{"compound": "cinnabar-type HgSe", "space_group": "P3221, trigonal", "system": "Se_i", "method": "r²SCAN+rVV10 with HSE06 band edges", "emission width at 300 K (electron capture at charge +1) [eV]": 0.28}
{"compound": "Ti3SnN", "space_group": "Cmcm", "method": "DFT (r2SCAN)", "energy of formation [eV per atom]": -1.09}
{"compound": "U2MnC3", "space_group": "Immm, orthorhombic", "method": "DFT (r2SCAN)", "plasma frequency [eV]": 1.66, "rms Fermi velocity [×10⁵ m/s]": 1.55, "resistivity times mean free path [×10⁻¹⁶ Ω m²]": 29.4, "lowest plasma frequency [eV]": 0.88, "highest plasma frequency [eV]": 2.54, "resistivity times mean free path along best axis [×10⁻¹⁶ Ω m²]": 12.9}
{"compound": "Rh8Ge", "space_group": "I4/mmm, tetragonal", "method": "PET-OMat-S (machine-learned potential)", "shear modulus (Hill average) [GPa]": 91.65, "Young's modulus (Hill average) [GPa]": 242.5, "elastic constant C11 [GPa]": 381.2, "elastic constant C12 [GPa]": 131.2, "elastic constant C13 [GPa]": 176.9, "elastic constant C33 [GPa]": 325.2}
{"compound": "2H-WTe2", "system": "vanadium on the tungsten site", "method": "r²SCAN+rVV10 with HSE06 band edges", "zero phonon line (electron capture at charge 0) [eV]": 0.91, "relaxation energy (electron capture at charge 0) [eV]": 0.01, "emission peak if radiative (electron capture at charge 0) [eV]": 0.90, "emission width at 300 K (electron capture at charge 0) [eV]": 0.05}
{"compound": "amorphous Hf90Al10 oxynitride with 50% N", "method": "r²SCAN+rVV10", "remark": "a learned potential made the glass; this method failed its lab check; its conductivities tend to be low", "Allen-Feldman thermal conductivity (600 K) [W/(m K)]": 0.948}
{"compound": "ScPd5S", "space_group": "P4/mmm, tetragonal", "method": "DFT (r2SCAN)", "width of hyperbolic range [eV]": 0.00, "mean interband ε2 from 800 to 2500 nm": 26}
{"compound": "NdNi2Si2", "space_group": "I4/mmm, tetragonal", "method": "DFT (r2SCAN)", "volume [Å³ per atom]": 15.6, "expt.": "volume 15.47 Å³/atom (diffraction)"}